- PtTiF₇ (P1, No. 1): r2SCAN+rVV10 volume 13.0 Å³/atom
- Ga₂Al₃PSb₄ (C2, No. 5): HSE06 volume 27.2 Å³/atom
- Mg₆SO₃Se₂ (P1, No. 1), (100) in-plane biaxial strain of +1%: r²SCAN volume 17.5 Å³/atom
- KPbGaTe₃ (Cmcm, No. 63): r2SCAN+rVV10 volume 34.6 Å³/atom
- HgSnS3 (P21/m): HSE06+D3 volume 22.7 Å³/atom
- LiSr₄Mg₇ON₇ (P3m1, No. 156): r²SCAN volume 14.1 Å³/atom
- Ba₅LaPd₄ (C2/m, No. 12): r²SCAN volume 38.7 Å³/atom
- Zn4SeS3 (P-43m): r²SCAN volume 20.3 Å³/atom
- Ni₅PdB₂ (Immm, No. 71): r²SCAN volume 10.1 Å³/atom
- CsLiThTe₃ (Cmcm, No. 63): r2SCAN+rVV10 volume 37.2 Å³/atom
- CdO (Fm-3m), -2% biaxial strain in the (001) plane: r²SCAN volume 12.8 Å³/atom; vs lab value: unstrained CdO (Fm-3m): volume = 12.94 Å³/atom (diffraction)
- Be₃ZnSe₄ (P4̄3m, No. 215): PBEsol volume 18.2 Å³/atom
- TiNbO4 (Pc): r2SCAN+U volume 11.3 Å³/atom
- Cs₂NaMoF₆ (Fm3̄m, No. 225): LDA volume 15.8 Å³/atom
- corundum-type Cr₂O₃: PBEsol volume 9.3 Å³/atom; vs lab value: volume = 9.65 Å³/atom (diffraction)
- Cu2ZnCl4 (I-42m): HSE06 volume 23.0 Å³/atom
- Zr₄SiC₂Sb (P6̄m2, No. 187): r²SCAN volume 17.1 Å³/atom
- Cd4HgZnS6 (P3m1): PET-OMAD-S (machine-learned potential) volume 23.9 Å³/atom
- gamma′-Co₄N, under an applied pressure of 16 GPa: PBEsol volume 9.3 Å³/atom
- VGe (P2₁3, No. 198): r²SCAN volume 14.2 Å³/atom
- Ru₂Ni₄Al₂C (P4/mmm, No. 123): SCAN+rVV10 volume 11.3 Å³/atom
- Ca₃Al₃N₅ (P1̄, No. 2): r²SCAN volume 13.2 Å³/atom
- Y₂CuInC (P4/mmm, No. 123): SevenNet-0 (machine-learned potential) volume 20.5 Å³/atom
- Y2NiIr3P4 (P-4m2): r²SCAN volume 15.8 Å³/atom